Calculated properties

* alpha-NaFeO2-type SrHfN2, ε_biax = -1% in the (0001) plane: CHGNet 0.3.0 (machine-learned potential) mean atomic volume 14.1 Å^3/atom
* RbLiBr2 (Immm), uniaxially strained by -1.5% along [100]: vdW-DF2 mean atomic volume 32.6 Å^3/atom; vs observed: unstrained RbLiBr2 (Cmcm): volume = 31.56 Å³/atom (diffraction)